Within r2SCAN meta-GGA, tetragonal Bi2Pd9Sc (space group P4/mmm) is found to have a 3d-projected local density of states at the Fermi level per eV per scandium atom of 0.23, a 4d-projected local density of states at the Fermi level per eV per palladium atom of 0.24, a 6s-projected local density of states at the Fermi level per eV per bismuth atom of 0.033 and a 6p-projected local density of states at the Fermi level per eV per bismuth atom of 0.61.
Holes in KNaNdTaO5 (space group P4/nmm) was studied in HSE06 hybrid DFT, where its S (900 K, doping 1e+18 cm⁻³) equals 717 uV/K, its S (900 K, doping 1e+19 cm⁻³) equals 518 uV/K, its S (900 K, doping 1e+20 cm⁻³) equals 322 uV/K and its S (900 K, doping 1e+21 cm⁻³) equals 145 uV/K.
In2SiTe (space group I-42d) (at 300 K) was studied in r2SCAN+rVV10, where its frequency below which phonons contribute 50% of κL equals 34 cm⁻¹ and its frequency below which phonons contribute 90% of κL equals 73 cm⁻¹.
Within r2SCAN + SOC, electrons in delafossite copper aluminum oxide (space group R-3m) is found to have a S (600 K, doping 1e+18 cm⁻³) of -571 uV/K, a S (600 K, doping 1e+19 cm⁻³) of -374 uV/K, a S (600 K, doping 1e+20 cm⁻³) of -188 uV/K and a S (600 K, doping 1e+21 cm⁻³) of -74 uV/K.
Within r2SCAN+rVV10, Hf(0001) [P63/mmc] on PtSi(101) [Pnma] is found to have a work of separation W_sep of 4.32 J/m², a shortest nearest-neighbour distance across the interface of 2.60 Å and a ΔΦ (film relative to the substrate) of -0.393 eV.
In2Ga7Sn (space group Cmmm) was studied in r2SCAN meta-GGA, where its formation energy per atom equals 0.13 eV/atom.
Sc2In3AlN6 (space group P3m1) (+1.2% biaxial strain in the (0001) plane) was studied in r2SCAN meta-GGA, where its average volume per atom equals 11.8 Å³/atom.
The (101) face of tetragonal Bi8HfLu7O32 (space group I4) was studied in r2SCAN meta-GGA, where its surface energy per unit area equals 1.17 J/m².
Within r2SCAN meta-GGA, Y2RuZn (space group P4/mmm) is found to have an unscreened Drude plasma energy of 5.08 eV, a lowest of the three principal unscreened plasma energies of 5.03 eV, a lowest plasmon excitation energy of 12.34 eV, a quasi-static Q_LSPR (−ε1/ε2) at 633 nm of 0.04, a solar absorptance αs (opaque) of 43 % and a visible light transmittance of a 10 nm film of 30 %.
Within r2SCAN meta-GGA, orthorhombic antimony pentoxide (space group Cmcm) is found to have an electron effective mass along c of 0.29 m0, an effective electron mass in the a direction of 0.34 m0 and an electron effective mass along b of 0.38 m0.
Within r2SCAN meta-GGA, monoclinic Ag2Cr2NiSe6 (space group C2/m) is found to have a NN Ni–Se separation of 2.40 Å, a NN Cr–Se separation of 2.52 Å and a NN Ag–Se separation of 2.77 Å.
Within HSE06 hybrid DFT, cubic Ba4KO12Sb3 (space group Im-3m) is found to have a theoretical VBM–CBM gap of 3.92 eV.
Within PET-OMat-S (machine-learned potential), monoclinic MoW5 (space group C2/m) is found to have an average volume per atom of 16.1 Å³/atom.
Within r2SCANh, rhombohedral manganese bismuth telluride (space group R-3m) is found to have a shear modulus (isotropic average) of 14.4 GPa, an effective isotropic Young modulus Y of 35.7 GPa, a ν (polycrystalline) of 0.242, an elastic constant C11 of 66.2 GPa, an elastic constant C12 of 21.2 GPa and an elastic constant C13 of 10.9 GPa.
LaY3S6 (space group R-3) was studied in a fit to the RPA's screening (on r2SCAN's bands), where its inverse screening length equals 1.24 Å⁻¹.
The (Nb_Sn–Ga_Sn) defect complex in cassiterite (tin dioxide) was studied in HSE06 hybrid DFT, where its net magnetic moment of the defect with charge +1 equals 1 μ_B and its net magnetic moment of the defect with charge 0 equals 0 μ_B.
Zr3Te(110) [I-4] on Pt3Ge(112) [I4/mcm] was studied in r2SCAN+rVV10, where its work of separation W_sep equals 5.54 J/m², its shortest nearest-neighbour distance across the interface equals 2.64 Å and its ΔΦ (film relative to the substrate) equals -1.50 eV.
Within r2SCAN meta-GGA, TiNb2Bi (space group Cmcm) (remark: metallic, and in good metals electrons carry most of the heat) is found to have a B/G of 2.77, a speed of longitudinal sound waves of 4.24 km s⁻¹, a transverse sound velocity of 2.09 km s⁻¹, a Debye sound velocity vD of 2.35 km s⁻¹, a Debye characteristic temperature of 257 K and a glass limit of κ_lat of 0.63 W m⁻¹ K⁻¹.
rhombohedral Ce6PaS12 (space group R-3) was studied in r2SCAN+rVV10, where its 5d-projected local density of states at the Fermi level per eV per cerium atom equals 0.015, its 4f-projected local density of states at the Fermi level per eV per cerium atom equals 3.26, its 6d-projected local density of states at the Fermi level per eV per protactinium atom equals 0.055, its 5f-projected local density of states at the Fermi level per eV per protactinium atom equals 0.15 and its 3p-projected local density of states at the Fermi level per eV per sulfur atom equals 0.016.
The (110) face of orthorhombic CoFe14Ge (space group Cmmm) (outermost layer 2 Fe (out of Fe3Ge), subsurface 4 Fe and, on the other side, outermost layer FeGe (out of Fe3Ge), subsurface 4 Fe) was studied in r2SCAN meta-GGA, where its mean E_surf equals 2.48 J/m² and its mean tensile surface stress τ (in-plane average) equals 2.3 N/m.
Cd2HgZnSe3S (space group Pmm2) was studied in PET-MAD-S 1.6 (machine-learned potential) (remark: without LO-TO splitting), where its top zone-centre optical mode equals 266 cm⁻¹.
orthorhombic LiMnNiO4 (space group Imma) (double counting: following, bands: pbesol, kelvin: 600) was studied in PBEsol+DMFT at 600 K, where its relative DMFT spectral weight of the magnetic ions at the poorer gap edge (taken as 0 for no gap or a gap set by a wide band) equals 0.00 %.
When CoAl2O4 (Fd-3m) is measured, the band gap is 3.9 eV (powder, nanostructure, diffuse reflectance). trigonal cobalt aluminate (space group P3m1) was studied in r2SCAN+U, where its theoretical VBM–CBM gap equals 3.21 eV.
Within r2SCAN+rVV10, triclinic C12H32CuF2N4O4 (space group P-1) is found to have a conduction-band effective mass of 46.00 m0.